First-principles data

- ordered In0.25Ga0.75Te (Pm): r²SCAN+rVV10 ΔHf -0.4 eV atom⁻¹
- CoInCrS3 (P2_1/m): r²SCAN total magnetic moment per atom 0.0 μB/atom
- CsTlV2O6 (C2/c): r²SCAN shifted to the HSE06 gap principal index of refraction at λ = 589 nm with vibration direction 9° from c 1.91, index of refraction for b-polarized light (589 nm) 2.06, refractive index n for 589 nm light polarised nearly normal to the b–c plane 2.08
- rhombohedral MoS2, evaluated at temperature T = 600 K: r²SCAN+rVV10 median group speed of heat-carrying modes in the direction of poorest heat conduction 1.3 km s⁻¹, median relaxation time of heat-carrying phonons along the lowest-κ direction 29 ps
- PtF3 (R-3): r²SCAN shifted to the HSE06 gap calculated E_onset − Eg 0.34 eV, optical absorption edge at 10 μm⁻¹ (direct transitions only) 2.82 eV, direct optical absorption coefficient α at λ = 589 nm 0.00 per μm, ideal solar cell efficiency for a 0.5 μm thick absorber with direct absorption only 6.3 %
- Ba3Mo2O9 (R-3c), at 300 K: r²SCAN median heat-carrier MFP 6.1 nm, median speed of heat-carrying phonons 2.3 km s⁻¹, median relaxation time of heat-carrying phonons 2.8 ps
- Li2HfO3 (C2/c), substitutional Cl impurity at the O site (Cl_O), Wyck. 8f, x/a = 0.23, y/b = 0.42, z/c = 0.51: r²SCAN with HSE06 band edges charge-state transition level (1+/0) referenced to the VBM 5.52 eV, charge-state transition level (1+/0) under the CBM 0.50 eV
- ZrV2Ga4 (I4/mmm): r²SCAN zirconium 4d density of states at the Fermi energy per eV per zirconium atom 0.48, vanadium 3d density of states at the Fermi energy per eV per vanadium atom 0.24, gallium 4s density of states at the Fermi energy per eV per gallium atom 0.006, gallium 4p density of states at the Fermi energy per eV per gallium atom 0.048
- TiNi5Ge (P4/mmm): r²SCAN ε″ (interband, 0.5 eV) 12, ε″ (interband, 0.75 eV) 23, ε″ (interband, 1 eV) 34, ε″ (interband, 1.25 eV) 51, ε″ (interband, 1.5 eV) 52, ε″ (interband, 2 eV) 42
- NbAsO4 (P2_1): HSE calculated smallest direct band-gap energy Eg,dir 4.10 eV, calculated E_gap with SO coupling 3.98 eV
- MgAu5Al (P4/mmm): r²SCAN product of resistivity and electron mean free path along the least favourable axis 11.0 ×10⁻¹⁶ Ω m²
- tetragonal TiSnO3: r²SCAN shifted to the HSE06 gap ordinary refractive index at 589 nm 2.46, real part of the refractive index for E ∥ c at 589 nm 2.56
- ZrPt3Zn2 (P-3m1): r²SCAN product of resistivity and electron mean free path along the least favourable axis 28.2 ×10⁻¹⁶ Ω m²
- ZnAlPSe (R3m): Boltzmann equation in r²SCAN r2SCAN BTE coherent share of κ_lat at 300 K 0.28 %, r2SCAN Boltzmann-transport lattice thermal conductivity anisotropy (highest/lowest direction) at 300 K 1.34, κ_lat along the lowest-conductivity axis (T = 300 K, BTE, r²SCAN) 20.09 W/mK, average phonon broadening relative to mode frequency at 300 K from the BTE with the r2SCAN functional 0.75 %, r2SCAN direction-averaged lattice thermal conductivity κL at 300 K 24.6 W/mK
- NbRh2 (Cmmm), (010) surface, ending in Rh over Nb: r²SCAN outward relaxation of surface Rh atoms relative to the slab center -0.08 Å
- MgAg4Sb2 (R-3m): r²SCAN product of resistivity and electron mean free path along the least favourable axis 34.6 ×10⁻¹⁶ Ω m²
- 2H-WS2, +6.75% shear deformation between [0001] and [1-100]: GFN1-xTB (tight binding) (remark: doubtful: it relaxed to a cell whose proportions differ from the given one's by over 8%) lowest zone-center optical phonon frequency (negative if imaginary) 16.58 cm-1
- TiGeTe6 (C2/m): r²SCAN + spin-orbit coupling (remark: The undoped crystal's own electrons and holes change the coefficient by 10 μV/K or more up to 10¹⁹ per cm³ at 600 K and up to 10²⁰ at 900 K, and the second set's often at heavier doping and lower temperature too. Those values, of which some even have their sign reversed, hang on the gap, and on giving electrons and holes the same relaxation time. r2SCAN usually makes a gap too narrow. HSE06 gives these bands a gap of 0.48 eV) undoped σ/τ along the least conducting axis at 300 K 0.0011 ×10¹⁸ per Ω m s, undoped σ/τ along the least conducting axis at 600 K 0.080 ×10¹⁸ per Ω m s, undoped σ/τ along the least conducting axis at 900 K 0.41 ×10¹⁸ per Ω m s
- MgLuAlO4 (Imma): r²SCAN+D3(BJ) electron band mass 0.40 m_0
- BaPd3Zn2 (P6/mmm): r²SCAN minimum Pd–Zn interatomic distance 2.59 Å, minimum Ba–Zn interatomic distance 3.32 Å
- AgRhF7 (Pnma): r²SCAN max. atomic-sphere spin moment ms 0.99 μB, stabilization energy of the best altermagnetic state over the best competing magnetic state -7.9 meV per magnetic atom
- SiCN glass (atomic ratio Si:C:N = 39:48:13, mass density 2.506 g cm⁻³): r²SCAN+rVV10 (remark: a learned potential made the glass) constant-volume specific heat (harmonic approximation, 500 K) 1.05 J/(g K), constant-volume specific heat (harmonic approximation, 600 K) 1.12 J/(g K)
- TlBaFe2Br8 (P1): r²SCAN+U+rVV10 ΔHf -1.2 eV atom⁻¹
- Pd2InF8 (C2/m), -0.5% axial strain in the [010] direction: r²SCAN cell volume per atom 14 Å^3/atom
- TaNi14Cu (P4/mmm): r²SCAN site-projected magnetic moment of Ta -0.12 μB
- SrO2 (C2/c), evaluated at temperature T = 300 K: r²SCAN size of cubic forces relative to harmonic forces in per cent for classical thermal motion 24, 100 × τ_4ph⁻¹/τ_total⁻¹ for heat-carrying modes 35, Wigner coherence term as a percentage of total κL 6
- SrMg9Ag3 (C2/m): r²SCAN dNN(Ag–Ag) 2.84 Å, minimum Mg–Ag interatomic distance 2.84 Å, minimum Sr–Mg interatomic distance 3.54 Å
- TlSb(SO4)2 (P-3): r²SCAN shifted to the HSE06 gap + spin-orbit coupling ordinary refractive index at 589 nm 1.87, real part of the refractive index for E ∥ c at 589 nm 1.90
- LaIr2GeAs (P4/nmm): r²SCAN unscreened Drude plasma energy 3.55 eV, smallest eigenvalue of the unscreened plasma frequency tensor 2.31 eV, lowest plasmon frequency 16.74 eV, solar absorptance at zero transmittance 49 %, daylight transmittance of a 10 nm film 32 %, bandwidth of hyperbolic dispersion 0.00 eV
- HfMnAl (Amm2): PBEsol+DMFT at 600 K with a fixed double counting magnetic-ion share of the DMFT DOS at the gap edge where that share is smaller (0 if gapless or if a wide band sets the gap) 0.00 %
- C8H12BrNO3 (P1): HSE calculated energy band gap 4.5 eV
- Ga2O3 (P6_3/mmc): r²SCAN shear modulus G 85.2 GPa, modulus of elasticity 226 GPa, Poisson's ratio (μ) 0.33, density 6.11 g cm⁻³, hydrostatic bulk modulus 214 GPa, universal elastic anisotropy index 0.73 [experimental value: Ga2O3 (C2/m): Young's modulus 209.3 GPa (single crystal, resonant ultrasound spectroscopy); Ga2O3 (alpha, R-3c): density 6.44 g/cm³; Ga2O3 (β, C2/m): shear modulus 88 GPa (298 K, Voigt average of measured single-crystal stiffnesses), Poisson's ratio 0.295 (298 K, Voigt average of measured single-crystal stiffnesses), bulk modulus 202 GPa]